First-principles data

## hexagonal diamond Si, (0001) biaxial strain, ε = +2%
SCAN results
volume: 20.7 Å³/atom
measured: unstrained Si (Fd-3m): volume = 20.02 Å³/atom (diffraction)

## GaBP2 (space group R3m), +1.5% uniaxial strain along [11-20]
PBE results
volume: 16.3 Å³/atom

## Fe5O8 (space group R-3m), transition: Curie
r²SCAN linear response, Monte Carlo results
Curie temperature by linear response: 1112 K

## PbS4Tl2Zr2 (space group P-3m1)
r²SCAN+rVV10, from the optical spectrum results
plasma energy of the free electrons: 4.54 eV

## Rb3Sb (space group Fm-3m), on the lattice of K3Sb
PBEsol results
remark: doubtful
mean electronic relative permittivity: 6.878
long-wavelength refractive index (mean over directions): 2.623

## gamma-BrCu, uniaxial [110] strain of +1.6%, laterally clamped
PET-MAD-S 1.6 (machine-learned potential) results
energy relative to the unstrained cell: 1.275 meV/atom
uniaxial stress, positive in tension: 1.129 GPa

## AgNaTe (space group P6_3/mmc)
r2SCAN results
magnetic moment: 0.00 μB/atom

## diamond (111) with mixed Cl/F/H termination (1/3 ML each) under +1% strain
VASP (HSE06) results
ionisation potential: 6.79 eV
electron affinity: 1.54 eV

## YAlGe (space group P-6m2)
r2SCAN results
density: 5.04 g/cm³
energy above competing phases: 45 meV/atom
cohesive energy: 4.54 eV/atom
states at Fermi level: 0.16 per eV per atom

## AsB2N (space group P-4m2), (100) biaxial strain, ε = +1%
GFN1-xTB (tight binding) results
energy relative to the unstrained cell: 3.144 meV/atom
mean in-plane stress, positive in tension: 5.169 GPa

## AlB2-type B2Hf (space group P6/mmm)
PET-MAD-S 1.6 (machine-learned potential) results
lowest optical phonon at the zone centre (negative if imaginary): 424.9 cm⁻¹

## Ga3MnO6 (space group C2/m)
r2SCAN results
density: 4.60 g/cm³
energy above competing phases: 63 meV/atom
cohesive energy: 4.90 eV/atom

## CoNpP (space group P-6m2)
r2SCAN results
density: 10.54 g/cm³
energy above competing phases: 71 meV/atom
cohesive energy: 5.07 eV/atom
states at Fermi level: 0.77 per eV per atom

## Hg2In2K (space group I4/mmm)
r2SCAN results
volume: 28.9 Å³/atom

## CuF6In (space group Pnn2), element: Li
r2SCAN results
mean voltage of filling it with Li: 5.39 V
capacity on filling it with Li: 90 mAh/g

## BPt2 (space group Pnnm)
r2SCAN results
magnetic moment: 0.00 μB/atom

## Cu3Hf2Zr3 (space group P6_3/mcm)
r2SCAN results
formation energy: -0.03 eV/atom

## KDyS2 (space group R-3m)
vdW-DF3-opt2 results
density: 4.38 g/cm³
energy above competing phases: -179 meV/atom

## monoclinic BaBiO3 (space group C2/m)
r2SCAN results
magnetic moment: 0.00 μB/atom

## PrRbSe2 (space group P6_3/mmc)
PBE results
density: 4.71 g/cm³

## MgNaO4P (space group P2_1/c)
r2SCAN results
density: 2.74 g/cm³
cohesive energy: 5.15 eV/atom

## AsMnNi (space group P6_3mc)
a learned potential, which relaxed it where DFT didn't results
volume, as a learned potential alone relaxes it: 14.08 Å³ per atom
formation energy, as a learned potential alone relaxes it: -0.354 eV per atom
energy above rivals, as a learned potential alone relaxes it: 57 meV per atom

## O6Sn2W (space group P3)
r²SCAN+rVV10, averaged at 300 K results
mean hole mass: 1.03 mₑ

## ordered Ba0.5Sr0.5TiO3 (space group P4/mmm)
PBEsol results
formation energy: -3.27 eV/atom